DFT results

## CdMgSe4Zn2 (space group I-42m), Al_Mg defect, in the growth that favours it most
r2SCAN+rVV10 with HSE06 band edges results
charge-state +1 formation energy (EF at the VB maximum): -1.65 eV
charge-state 0 formation energy (EF at the VB maximum): 0.75 eV

## BaSr3Pt (space group I4mm)
r2SCAN+rVV10 results
5d-projected local density of states at the Fermi level per eV per barium atom: 0.73
4d-projected local density of states at the Fermi level per eV per strontium atom: 0.49
5d-projected local density of states at the Fermi level per eV per platinum atom: 0.046

## SrAl2H2 (space group P-3m1)
r2SCAN results
remark: may be too low, without LO-TO splitting
maximum phonon frequency: 1507 cm-1

## Cu2GeS3 (space group Cmc21)
r2SCAN results
wavenumber of the highest-lying longitudinal polar phonon: 418 cm-1

## CoScSi3 (space group Cmmm)
r2SCAN results
incompressibility: 139 GPa

## HfS3Se3Sn2 (space group P3m1), Sb_S defect (site 2 of 3), 1 in 12
r2SCAN+rVV10 results
remark: doubtful: the moment doesn't fit the electron count, so bands are partly filled on this k-mesh
total magnetization of the cell: 0.778 μB
maximum spin magnetic moment on a single atom: 0.160 μB

## NiO4Rh (space group I41md)
r2SCAN+U results
L* value: 68
CIELAB red-green coordinate a*: 2
b*: 20
chroma C*: 20

## Mg2Pt2Zn3 (space group C2/m)
r2SCAN results
unscreened Drude ħω_p: 5.76 eV
minimum unscreened ħω_p over polarizations: 4.56 eV
lowest plasmon energy: 15.06 eV
plasmonic quality factor −ε1/ε2 at 633 nm: 0.12
αs (opaque sample): 35 %
visible light transmittance of a 10 nm film: 25 %

## BiLi2Mg3SbTe (space group P3m1)
r2SCAN+rVV10 results
ρ_calc: 4.18 g cm⁻³
energy above the lowest-energy combination of other phases: 20 meV atom⁻¹
cohesive energy of the solid: 2.76 eV/atom

## AgCu3Mo2Nb2 (space group P4mm)
r2SCAN results
ΔEf: 0.2 eV/atom

## BY (1 0 0) (space group Cmcm), 8.8 Å film
r2SCAN results
electron work function: 3.8 eV

## CeLa3Na4S8 (space group R-3m), at 300 K
r2SCAN+rVV10 results
phonon frequency below which 50% of the heat is carried: 57 cm-1
phonon frequency below which 90% of the heat is carried: 107 cm-1

## Mn2O9Sr3Ti (space group P-3m1)
r2SCAN+U results
mh (∥ ab): 1.9 m_0
hole effective mass along the c axis: 1.9 m_0

## LaNPRu2 (space group Cmcm)
r2SCAN results
electronic DOS at the Fermi energy: 0.59 per eV per atom

## AgGaSeTe (space group I212121)
an optimally tuned hybrid (PBE-based, with a spin-orbit correction) results
calculated Eg^dir − Eg (optimally tuned hybrid): 0.00 eV

## Ba2SiTe4 (space group P21/m)
HSE06+SOC results
relaxation-time-normalized electrical conductivity of the undoped crystal at 900 K: 0.00029 ×10¹⁸ per Ω m s

## Ga3MoO8Zn2 (space group P2221)
r2SCAN results
ΔEf: -1.9 eV/atom

## AlGaInSb3 (space group Imm2), Si_Al defect, in the growth that favours it most
r2SCAN+rVV10 with HSE06 band edges results
charge-state +1 formation energy (EF at the VB maximum): 0.35 eV
charge-state 0 formation energy (EF at the VB maximum): 1.29 eV
charge-state -1 formation energy (EF at the VB maximum): 2.44 eV

## Li3CmSe3 (space group R-3)
r2SCAN results
total magnetization: 0.00 μB per formula unit

## Am3CmZr4O14 (space group R-3m)
r2SCAN results
average volume per atom: 14 Å³/atom

## AlFeNa2O4 (space group P21)
r2SCAN+U results
epitaxial strain on sapphire(0001) (best simple lattice match): 3.4 %

## GdLiSi2 (space group Pnma)
r2SCAN results
shortest Si–Si distance: 2.36 Å
minimum Li–Si interatomic distance: 2.55 Å
minimum Gd–Si interatomic distance: 3.00 Å

## HfWMo2Te8 (space group C2)
v2-sregTM results
electronic DOS in a window of about ±0.4 eV centered on the Fermi energy: 0.552 states/eV per atom

## In4O9Sc2 (space group P-3c1), H_i defect
HSE06 results
(+/0) defect level above the top of the valence band: 3.99 eV
(+/0) defect level below the bottom of the conduction band: 0.02 eV

## Mg14ZnNiO16 (space group Pmmm)
r2SCAN+U results
Δa/a0 in percent at a ΔV/V0 of 1%: 0.33
percentage b-axis strain at 1% volumetric strain: 0.33
Δc/c (%) per 1% ΔV/V: 0.34

## C4H14Cl2N2 (space group P21/c)
r2SCAN+rVV10 results
average volume per atom: 9 Å³/atom
measured: volume = 9.25 Å³/atom (100 K, diffraction)

## AlAs2Ni7 (space group I4/mmm)
r2SCAN results
optical absorption per unit volume of a small spherical particle in water between 400 and 700 nm: 21 μm²/μm³
optical absorption per unit volume of a small spherical particle in water between 700 and 1350 nm: 3.7 μm²/μm³

## gallium arsenide (GaAs), As_Ga–H_i complex
HSE06 results
net magnetic moment of the defect with charge +1: 0 μB
net magnetic moment of the defect with charge -1: 0 μB

## TbHg(100)/CdO(100)
r2SCAN+rVV10 results
remark: this method failed a lab check: work of separation
separation work: 3.40 J m⁻²

## yttrium oxyorthogermanate (Y2GeO5) (space group C2/c)
r2SCAN results
average QTAIM charge of Y: 2.27 e
average QTAIM charge of Ge: 2.45 e
average QTAIM charge of O: -1.40 e

## CTa2V (space group P63/mmc)
SevenNet-0 (machine-learned potential) results
arithmetic mean of the Voigt and Reuss shear moduli: 50.36 GPa
Hill Young's modulus EH: 140.6 GPa
elastic stiffness coefficient c11: 310.9 GPa
elastic stiffness coefficient c12: 194.9 GPa
elastic stiffness coefficient c13: 173.6 GPa
elastic stiffness coefficient c33: 314.5 GPa

## inverse spinel NiFe2O4 (space group Imma)
r2SCAN+U results
rms vibrational amplitude of O in the a direction at 298 K: 0.071 Å
rms displacement u_rms of O along [010] at T = 298 K: 0.071 Å
u_rms,∥c(O, 298 K): 0.071 Å